First-principles data

formula & symmetry & system & functional & result & measured \\
\hline
monoclinic AuBa$_{2}$Ge & P2$_{1}$/m & - & r2SCAN & CIELAB lightness L* 70; a* value -4; color parameter b* 4; chroma C* 5 & - \\
γ-InSe & R3m & +1.2% biaxial strain in the (0001) plane & PET-OMat-S+D3(BJ) (machine-learned potential) & strain energy per atom 1.996 meV/atom; mean in-plane normal stress in the tension-positive convention 0.896 GPa & - \\
hexagonal Ag$_{3}$Cd & P6$_{3}$/mmc & in the unit cell of PdAg$_{3}$ & r2SCAN & average nearest-neighbor distance ⟨d$_{NN}$⟩ 2.851 Å; average Cd-site bond length (12 nearest neighbors) 2.870 Å & - \\
tetragonal Ce$_{2}$Hf$_{2}$O$_{5}$Se$_{2}$ & I4/mmm & - & r2SCAN & absolute local spin moment on Ce including SOC 0.95 μ_B; net spin magnetic moment including spin–orbit interaction 1.98 μB per formula unit & - \\
orthorhombic Ge$_{4}$PbSi$_{10}$Sn & Amm2 & (010)-plane biaxial strain: -0.75% & r2SCAN & average volume per atom 22.3 Å³ per atom & - \\
tetragonal NbTiZn$_{2}$ & P4/mmm & neutral Nb vacancy defect (Vac$_{Nb}$), supercell size: 32 atoms, reference: pure elements & r²SCAN+SOC & defect formation energy 2.17 eV & - \\
triclinic K$_{3}$Np$_{2}$O$_{7}$ & P-1 & - & r²SCAN+U & average volume per atom 16.8 Å³ per atom & - \\
tetragonal Ir$_{4}$Rh$_{5}$Zn & P4/mmm & - & r2SCAN & ħω_p (intraband, unscreened) 6.94 eV; lowest unscreened intraband plasma energy over electric-field directions 5.06 eV; −ε$_{1}$/ε$_{2}$ at 633 nm 0.68; solar-weighted absorptance of an optically thick sample 20 %; daylight transmittance of a 10 nm film 10 %; energy width ΔE of the hyperbolic window 0.00 eV & - \\
cubic HfO$_{6}$Rb$_{2}$U & Fm-3m & - & r²SCAN shifted to the HSE06 gap with spin–orbit coupling & long-wavelength index of refraction 2.05; ion-clamped dielectric constant 4.20; index of refraction at 589 nm 2.11; reciprocal dispersive power 22; photon energy at which the direct absorption coefficient reaches 1 μm⁻¹ 3.50 eV; calculated absorption threshold measured from the band-gap energy 0.06 eV & - \\
cubic Cd$_{3}$Zr & Pm-3m & - & r2SCAN & ħω_p (intraband, unscreened) 3.59 eV; ħω of the lowest plasmon 10.34 eV; solar-weighted absorptance of an optically thick sample 48 %; daylight transmittance of a 10 nm film 38 %; mean ε2 over 800–2500 nm (interband only, no Drude term) 26 & - \\
orthorhombic In$_{2}$O$_{3}$ & Cmc2$_{1}$ & - & MVS & calculated bandgap energy 2.13 eV & In2O3 (cubic bixbyite, Ia-3): band gap = 2.7 eV (single crystal, photoemission) \\
Pt(001) on TiB(210) (FeB structure) & - & - & r²SCAN+rVV10 & film–substrate separation 1.52 Å & - \\